1. bowieite (rhodium(III) sulfide): optB88-vdW mean atomic volume 16.1 Å³/atom; vs experiment: volume 15.54 Å³/atom (diffraction)
2. tetragonal Al11Ba (space group I4_1/amd, tetragonal): r2SCAN C11 109 GPa, C12 55.1 GPa, C13 46.5 GPa, C33 117 GPa, C44 28.0 GPa, C66 36.3 GPa
3. orthorhombic SnCrTl2F6 (space group Pmmn, orthorhombic): r2SCAN+U E_hull 123 meV atom⁻¹, ρ_calc 6.20 g/cm³, formation energy with SOC -2.232 eV per atom
4. TaNb6In (space group Pm-3): r2SCAN mean atomic volume 18.5 Å³/atom